At the MACE-MPA-0 (machine-learned potential) level, hexagonal N2PSnZr4 (space group P-6m2) (remark: without LO-TO splitting) shows a maximum zone-center phonon frequency (no LO-TO splitting) of 404 cm-1.
In experiments on unstrained CSi (3C (zinc blende), F-43m), the highest zone-centre phonon is 797.5 cm⁻¹ (292 K, FTIR reflectance). According to GGA-PBEsol, 3C-CSi (space group F-43m) (+1% equibiaxial strain in (110)) (remark: without LO-TO splitting) has a maximum zone-center phonon frequency (no LO-TO splitting) of 778 cm-1.
According to MACE-MPA-0 (machine-learned potential), Sn3CGe2 (space group I-4m2) (remark: without LO-TO splitting) has a maximum zone-center phonon frequency (no LO-TO splitting) of 396 cm-1.
Measurements on unstrained CdP2 (P43212) find a highest zone-centre phonon of 465.7 cm⁻¹ (single crystal, infrared reflectance). According to r²SCAN, α-CdP2 (-1% axial strain in the [010] direction) (remark: without LO-TO splitting) has a maximum zone-center phonon frequency (no LO-TO splitting) of 465 cm-1.
According to GGA-PBEsol, tetragonal Ba2N (space group P4/nmm) (remark: without LO-TO splitting) has a maximum zone-center phonon frequency (no LO-TO splitting) of 495 cm-1.
According to AM05, cubic Be4OTe3 (space group P-43m) (remark: without LO-TO splitting) has a maximum zone-center phonon frequency (no LO-TO splitting) of 553 cm-1.
According to r²SCAN, tetragonal MgRhSc (space group I4mm) (remark: without LO-TO splitting) has a maximum zone-center phonon frequency (no LO-TO splitting) of 315 cm-1.
At the r²SCAN level, CNb2P MAX phase (remark: without LO-TO splitting) shows a maximum zone-center phonon frequency (no LO-TO splitting) of 600 cm-1.